According to r²SCAN, Zn2AuInS4 in I-42m has an E_above_hull of 85 meV/atom, a cohesive energy (E_coh) of 3.25 eV atom⁻¹, a ρ of 5.45 g cm⁻³ and a ΔHf (incl. SOC) of -0.669 eV atom⁻¹. According to HSE06, MnFeCo2Ni8 in Fmm2 (remark: doubtful: the cell isn't fully relaxed) has a cell volume per atom of 12 A^3/atom. At the r²SCAN level, Mg2Hg2SSe3 in P3m1, trigonal (ε_biax = -1% in the (10-10) plane) shows a strain energy per atom of 1.178 meV/atom and an average in-plane stress (σxx + σyy)/2 (tensile > 0) of -0.702 GPa. As measured, ZrGe (Pnma) at ambient pressure has a band gap of 0 eV (metallic, no gap). At the LDA level, FeB-type zirconium monogermanide (pressure: 8 GPa) shows a computed electronic band gap of 0.0 eV. At the r²SCAN level, a (110)-oriented surface of ScNi4In in F-43m, cubic (nonmagnetic calculation) shows an E_surf of 1.9 J/m2. At the r²SCAN level, La2Au4Ga3Sb in P-4m2, tetragonal shows a formation enthalpy of -0.7 eV atom⁻¹. At the PET-OMat-S (machine-learned potential) level, Ti2Rh4SiGe in Cmmm (+1.5% biaxial strain in the (001) plane) (remark: without LO-TO splitting) shows a highest phonon wavenumber at q = 0 (without LO–TO splitting) of 309 cm⁻¹. According to r²SCAN, LaMn2B2 in I4/mmm, tetragonal has a cell volume per atom of 15 A^3/atom. At the MACE-MPA-0 (machine-learned potential) level, D022 NbAl3 in I4/mmm (-2.4% biaxial strain in the (110) plane, other dimensions held) shows a lowest ω_opt(Γ) (< 0 if imaginary) of 214.8 cm⁻¹. At the r²SCAN level, Y3BiRu4O14 in R-3m shows a DOS effective mass md* of the conduction band of 2.4 m₀, an electron effective density of states (Nc) at 300 K of 9.3e+19 cm^-3, an energy difference from the first conduction band to the next with the same spin of 0.08 eV, a hole effective mass mh* of 4.2 m₀, a mh* (DOS) of 3.6 m₀ and an effective valence band density of states (300 K) of 1.7e+20 cm^-3. At the r²SCAN level, RuPdAl2 in P4/mmm, tetragonal shows a reflectivity at 450 nm of 39 %, a reflectivity at 550 nm of 48 %, a reflectivity at 633 nm of 51 % and a reflectivity at 650 nm of 51 %. At the r²SCAN+rVV10 with HSE06 band edges level, BaMg2As2(10-11) deposited on CuScS2(11-20) shows a barrier height for holes going from BaMg2As2 to CuScS2 of 0.35 eV and a barrier height for electrons going from CuScS2 to BaMg2As2 of 0.08 eV. At the r²SCAN with HSE06 band edges level, a C antisite on the S site (CS) in Al2CS in I-42d, tetragonal (remark: further charges may be stable) shows a transition level (3+/4+) above Ev of 0.32 eV, a transition level (3+/4+) below Ec of 2.20 eV, a triple donor level (2+/3+) above Ev of 0.36 eV, a triple donor level (2+/3+) below Ec of 2.16 eV, a transition level (-/2+) above Ev of 0.84 eV and a transition level (-/2+) below Ec of 1.68 eV. At the r²SCAN level, fergusonite-type europium orthotantalate shows an absolute value of the spin moment μS at the Eu site (SOC included) of 5.92 μ_B and a net spin moment μS from a spin-orbit calculation of 5.97 μB per formula unit. At the r²SCAN level, Sr2Ni3Zn2 in C2/m shows an average Sr Bader charge of 1.33 e, an average Ni Bader charge of -0.67 e and an average Zn Bader charge of -0.32 e. According to r²SCAN shifted to the HSE06 gap, HgV2O6 in Pbca has a refractive index along the a axis at 589 nm of 2.57, a n (E ∥ b, λ = 589 nm) of 2.72 and a refractive index nc at 589 nm of 2.41. At the r²SCAN level, Pt5AlSi in P4/mmm, tetragonal shows a real dielectric function ε1(633 nm) of -2.9 and an ε″(633 nm) of 29. According to optPBE-vdW, Hf3Zn in P4/mmm, tetragonal has a formation enthalpy of -0.1 eV atom⁻¹. As measured, Bi6GeTe10 (R-3m) has a density of 7.769 g/cm³ (trigonal, from X-ray cell) and a formation enthalpy of -312.8 kJ/mol (powder, 298 K, EMF of concentration cells). At the r²SCAN+rVV10 level, Bi6GeTe10 in R-3m, rhombohedral shows an E_above_hull of 7 meV/atom, a cohesive energy (E_coh) of 2.85 eV atom⁻¹, a ρ of 7.49 g cm⁻³ and a ΔHf (incl. SOC) of -0.170 eV atom⁻¹. At the r²SCAN+rVV10 level, inverse perovskite Sr3GeO in Pnma, orthorhombic (T/K = 600) shows a lattice thermal conductivity κL of 1.1 W/(m K), a lattice thermal conductivity κl in the absence of isotopic disorder of 1.1 W/(m K), a lattice thermal conductivity at a grain size of 100 nm of 0.97 W/(m K), a phononic thermal diffusivity of 0.68 mm²/s, a constant-volume heat capacity of 1.61 MJ/(m³ K) and a heat-capacity-weighted relative anharmonic linewidth (% of phonon frequency) of 6.5. At the RPBE level, BaSm2CuO5 in Pnma (remark: 4f levels left out) shows a computed electronic band gap of 0.9 eV. According to PBEsol+DMFT at 600 K with a fixed double counting, epsilon-niobium nitride has a spectral weight on magnetic ions normalised to the total at the poorer edge of the DMFT energy gap, assigned 0 if there is no gap or a broad band sets it of 0.00 %. According to r²SCAN, Fe4CoIr7 in Cmmm, orthorhombic (remark: not the ground state) has a DOS within ~0.4 eV of EF of 1.002 states/eV per atom, a spin polarisation near the Fermi level of -8.50 % and a largest atomic spin magnetic moment of 3.104 μ_B. According to r²SCAN, Nb5W2Mo5 in C2/m has a computed electronic band gap of 0.0 eV.